Computed values

Task: estimate the LDA result for gamma-TiAl ([110] axis strained uniaxially by -2.4%).
Answer: DOS within ~0.2 eV of E_F 0.905 states/eV per atom, average v_F 3.741 10⁵ m/s, direction-averaged Drude plasma frequency 5.144 eV, product of resistivity and electron mean free path, averaged over directions 8.072 10⁻¹⁶ Ω m², elastic strain energy 2.380 meV/atom and tension-positive uniaxial stress -2.035 GPa

In the lab, Eu1 H2 (Pnma) shows a band gap of 1.85 eV (optical absorption).
Q: What does r2SCAN+rVV10 give for Eu1 H2 (Pnma)?
A: The calculated band gap is 0.37 eV.

Task: estimate the r2SCAN+U result for Co1 O5 Sr3 (R3m).
Answer: mass density 4.85 g/cm3 and energy relative to competing phases 58 meV/atom

Q: What does r2SCAN, of the electrons alone, at long wavelengths give for double perovskite Cs2LiLuCl6?
A: The n_max − n_min is 0.000 and the refr. index is 1.700.

In experiments on As3 Cd4 Na1 (R-3m), the volume is 24.12 Å³/atom (200 K, diffraction).
Task: estimate the r2SCAN result for As3 Cd4 Na1 (P-3m1).
Answer: atomic volume 24.9 Å³ per atom

Q: What does r2SCAN give for O4 Sn3 (Pnma)?
A: The mass density is 4.85 g/cm3 and the cohesive energy per atom is 4.59 eV atom⁻¹.

Task: estimate the strained cells' stresses (r2SCAN+rVV10) result for As1 Ca1 I1 Mg1 (P-3m1) (temperature: 300, carriers: holes, doping: 19).
Answer: longitudinal elastic stiffness given to AMSET 50 GPa

Q: What does PW91 give for Hf2NbCN2 (P-3m1)?
A: The DOS within ~0.2 eV of E_F is 0.313 states/eV per atom.

Task: estimate the an optimally tuned hybrid (PBE-based) result for BaHPO4·H2O (P1).
Answer: tuned percentage of short-range HF exchange 34.2 % and position variance ⟨r²⟩ − ⟨r⟩² of the tuning Wannier function 1.09 Å²

Q: What does r2SCAN+U fit to orders give for Fe2 Ni1 O6 Ti1 (R3) (transition: Curie)?
A: The MFA Curie temperature from a fit to different magnetic orderings is 280 K, the Curie-Weiss temperature from energy mapping is -148 K and the magnon bandwidth from energy mapping is 99 meV.

When unstrained ZnS (P63mc) is measured, the hole mass is 1.4 m_e (along c, top).
Q: What does rev-vdW-DF2 give for wurtzite ZnS (P63mc) (under biaxial strain of -3% in the (11-20) plane)?
A: The directionally averaged hole effective mass (harmonic mean) is 0.416 m_0.

Experimentally, NbB (Cmcm) has a resistivity of 64.5 μΩ cm (CrB type, 298 K).
Q: What does PBEsol give for CrB-type NbB?
A: The electron-phonon resistivity at 300 K is 9.0 uOhm cm.